Calculated properties

At the r²SCAN+rVV10 level, ThNBr (P4/nmm) shows a cell volume per atom of 21.2 Å^3/atom. According to GFN1-xTB (tight binding), Si$_6$C (#160) has a cell volume per atom of 18.9 Å^3/atom. At the r²SCAN+D4 level, I-gold monobromide (#141) shows a cell volume per atom of 28.4 Å^3/atom. Experiment gives it a volume of 27.85 Å³/atom (diffraction). At the DFT (r2SCAN) level, Ti$_2$BeGe$_2$ (#127) shows a cell volume per atom of 14.8 Å^3/atom. According to PET-OMAD-S (machine-learned potential), YZrB4 (Pmmm) has a cell volume per atom of 10.9 Å^3/atom. According to DFT (r2SCAN), WMoC (P3m1) has a cell volume per atom of 12.5 Å^3/atom. According to DFT (r2SCAN), TiVIr$_3$Zn (#129) has a cell volume per atom of 14.0 Å^3/atom. At the hybrid DFT (HSE06) level, SrAl$_2$Se$_2$S$_2$ (#5) shows a cell volume per atom of 25.4 Å^3/atom. At the DFT-PBE level, ScHfFe$_3$Ir (#186) shows a cell volume per atom of 14.6 Å^3/atom. According to r²SCAN+U, Fe₄Cu₃HoO₁₂ (Im3̄) has a cell volume per atom of 9.9 Å^3/atom. In experiments on it, the volume is 9.78 Å³/atom (300 K, diffraction). According to DFT (r2SCAN), CaMgSn (F-43m) has a cell volume per atom of 30.2 Å^3/atom. In experiments on CaMgSn (Pnma), the volume is 26.68 Å³/atom (diffraction). At the revTPSS level, Sc$_2$GaN$_3$ (#164) shows a cell volume per atom of 10.8 Å^3/atom. At the DFT (r2SCAN) level, LiV$_3$S$_4$ (#164) shows a cell volume per atom of 15.8 Å^3/atom. At the r²SCAN+D4 level, Cl2O4 (Pnma) shows a cell volume per atom of 16.9 Å^3/atom. At the r²SCAN+rVV10 level, calcium iodate (#14) shows a cell volume per atom of 15.3 Å^3/atom. According to DFT-PBE, V$_2$Pd$_2$Ga (#139) has a cell volume per atom of 14.4 Å^3/atom. At the DFT (r2SCAN) level, Ta$_3$Cr$_3$SiP$_2$ (#189) shows a cell volume per atom of 13.3 Å^3/atom. According to r²SCAN+rVV10, LaZnSbO (#129) has a cell volume per atom of 21.1 Å^3/atom. According to DFT (r2SCAN), α-tin (at 1 GPa) has a cell volume per atom of 34.6 Å^3/atom. In the lab, Sn (Fd-3m) at ambient pressure shows a volume of 34.19 Å³/atom (diffraction). According to DFT (r2SCAN), rhombohedral barium titanium oxide (#160) (NM calculation) has a cell volume per atom of 13.0 Å^3/atom. In experiments on BaTiO3 (R3m), the volume is 12.84 Å³/atom (diffraction). According to DFT (r2SCAN), Ti$_3$Re$_3$Si$_2$B (#189) has a cell volume per atom of 13.4 Å^3/atom. According to r²SCAN+D4, SiH (Pnma) has a cell volume per atom of 14.3 Å^3/atom. As measured, SiH (P-3m1) has a volume of 17.15 Å³/atom (diffraction). At the HSE06+D3 level, LaBi$_2$Te$_2$I$_5$ (#6) shows a cell volume per atom of 37.9 Å^3/atom. According to r²SCAN+rVV10, fcc scandium (NM calculation) has a cell volume per atom of 24.9 Å^3/atom. Measurements on Sc (Fm-3m) find a volume of 23.41 Å³/atom (diffraction).